{"compound": "Ca2IrGe2", "space_group": "C2/m", "method": "r2SCAN", "elastic stiffness C46 [GPa]": 1.8}
{"compound": "rock-salt GeSe", "space_group": "Fm-3m", "method": "PET-MAD-S 1.6 (machine-learned potential)", "remark": "doubtful: the cell's symmetry or starting geometry may have kept it from a lower structure", "volume per atom [Å3/atom]": 22, "measured": "GeSe (Pnma): volume = 22.57 Å³/atom (diffraction)"}
{"compound": "Cu2(OH)3Cl", "space_group": "P21/m", "method": "r²SCAN+rVV10", "mean phonon frequency ⟨ω⟩ for Cu atoms [cm⁻¹]": 197, "mean phonon frequency ⟨ω⟩ for O atoms [cm⁻¹]": 468, "mean phonon frequency ⟨ω⟩ for H atoms [cm⁻¹]": 1658, "mean phonon frequency ⟨ω⟩ for Cl atoms [cm⁻¹]": 133}
{"compound": "MoO3-II", "space_group": "P21/m", "system": "free holes", "method": "HSE06 with spin–orbit coupling", "maximum S²σ/τ at 300 K [×10¹⁰ W/(m K² s)]": 18, "maximum S²σ/τ at 600 K [×10¹⁰ W/(m K² s)]": 35, "maximum S²σ/τ at 900 K [×10¹⁰ W/(m K² s)]": 52}